Simulation summary

Formula  Symmetry  Case  Method  Remark  Result  experimental value
SiSbH  P3m1  -  DD-PBE0  -  computed smallest direct gap 2.580 eV  -
Cr₄Mg₂CAs  P3̄m1  -  r²SCAN  doubtful  shear modulus (Hill average) 28.04 GPa; Young's modulus (Hill average) 75.20 GPa; elastic constant C11 124.0 GPa; elastic constant C12 75.10 GPa; elastic constant C13 37.85 GPa; elastic constant C33 158.6 GPa  -
1T-titanium disulphide  -  -  HSE06 + spin-orbit coupling  -  undoped Seebeck coefficient (300 K) 372 μV/K; undoped Seebeck coefficient (600 K) 179 μV/K; undoped Seebeck coefficient (900 K) 116 μV/K  -
Mg₃Rh₂AgIn₃  P6̄2m  -  r²SCAN  -  field gradient Vzz (Mg) 1.21 ×10²¹ V/m²; field gradient's asymmetry (Mg) 0.24; quadrupole coupling size (Mg) 5.81 MHz; highest NQR line (Mg) 1.72 MHz; field gradient Vzz (Rh) 2.76 ×10²¹ V/m²; field gradient's asymmetry (Rh) 0.00  -
Al2Se3  Cc  -  r²SCAN  -  shear modulus 22.8 GPa; Young's modulus 55.7 GPa; Poisson ratio 0.22; density 3.81 g/cm³; hydrostatic bulk modulus 32.0 GPa; universal anisotropy index 0.31  density = 3.91 g/cm³ (monoclinic)
BiCrTeO6  P-31c  -  r²SCAN+U and HSE06  -  electronic permittivity 4.73; ionic permittivity 17.3; refractive index 2.18; birefringence 0.051; reflectance below the gap 0.137; electronic polarisability 15.3 Å³ per formula unit  -
MgAl2S4  Fd-3m  -  HSE06  -  computed band gap 3.49 eV  MgAl2S4 (Pnma): band gap = 4.14 eV (single crystal, 300 K, optical energy gap)
NiGa2O4  P4122  -  r²SCAN+U  -  magnetic moment 0.00 μB per atom  -
CaBiS₂Br  C2/m  -  HSE06  -  computed widest gap near the Fermi level 2.707 eV; computed gap between filled and empty levels 2.707 eV  -
Ta₂NbSe₂S₄  Cm  -  r²SCAN+rVV10  -  field gradient Vzz (Ta) -17.5 ×10²¹ V/m²; field gradient's asymmetry (Ta) 0.10; quadrupole coupling size (Ta) 1342 MHz; highest NQR line (Ta) 287 MHz; field gradient Vzz (Nb) -7.34 ×10²¹ V/m²; field gradient's asymmetry (Nb) 0.09  -
Cs₂Mn₃S₄  Ibam  -  r²SCAN+rVV10  -  energy above hull 0.0 meV/atom; cohesive energy 4.04 eV/atom; density 4.00 g/cm³  density = 3.83 g/cm³ (orthorhombic, single crystal, pycnometry)
BaNi₃  R3̄m  +2% strain along the [0001] axis, no transverse cell relaxation  HSE06  without LO-TO splitting  highest zone-center phonon 142 cm⁻¹  -
AuAsO₄  C2/c  -  AFQMC on cohesion (against r²SCAN)  -  correction by AFQMC to the cohesive energy -0.05 eV per atom  -
C12H12N10O10S2Zn  P-1  -  r²SCAN + spin-orbit coupling  -  valence spin splitting 0.00 meV; valence spin splitting coefficient α 0.00 eV Å; conduction spin splitting 0.00 meV; conduction spin splitting coefficient α 0.00 eV Å  -
Rb₂Pt₃Se₄  Fmmm  -  vdW-DF3-opt2  -  volume 26.7 Å³ per atom  -
UZn₂Ge₂  I4/mmm  -  r²SCAN-L  -  magnetic moment 0.47 μB per atom  -
CrFeRh₂  I4̄m2  -  r²SCAN  -  formation energy -0.12 eV per atom  -
Zr₂Mo  Fmmm  -  PET-OMAD-S (machine-learned potential)  -  volume 19.6 Å³ per atom  -
NaLi2US4  I-4m2  -  r²SCAN shifted to the HSE06 gap  -  computed onset above band gap 0.27 eV; onset of direct absorption at 10 per μm 2.89 eV; direct absorption at 589 nm 0.00 per μm; efficiency of an ideal solar cell 0.5 μm thick by direct absorption 11.4 %  -
LiCu3TiS4  P-43m  -  LDA  -  formation energy -0.89 eV per atom  -
K₅AuAs₂  P6₃/mmc  -  r²SCAN+rVV10  -  electron effective mass 0.28 electron masses  -
Pr12Ni6Ge  Im-3  -  r²SCAN  4f moments left out  magnetic moment 0.00 μB per atom  -
W₂Cr₃Si  R3̄m  -  r²SCAN  -  magnetisation 0.015 T; spin polarisation at Fermi level 5 %  -
CuPdGaO₄  Imma  -  r²SCAN+U  -  energy above hull 54 meV/atom; density 6.64 g/cm³  -